## Ca2ErGa3 in #63
r²SCAN, at 300 K with vibrations results
r2SCAN volume at 300 K including vibrational effects: 25.22 Å3/atom

## Br3LiNa2 in #164
r²SCAN, at 300 K with vibrations results
r2SCAN volume at 300 K including vibrational effects: 25.51 Å3/atom

## SiSn3 in #216
r²SCAN, at 300 K with vibrations results
r2SCAN volume at 300 K including vibrational effects: 31.39 Å3/atom

## ZrIrSb in F-43m
r²SCAN, at 300 K with vibrations results
r2SCAN volume at 300 K including vibrational effects: 21.27 Å3/atom

## Ba2H3Br in P-3m1
r²SCAN, at 300 K with vibrations results
r2SCAN volume at 300 K including vibrational effects: 22.63 Å3/atom
experimental value: volume = 21.56 Å³/atom (diffraction)

## Na4MgBi2 in R3m
r²SCAN+rVV10, at 300 K with vibrations results
r2SCAN volume at 300 K including vibrational effects: 29.07 Å3/atom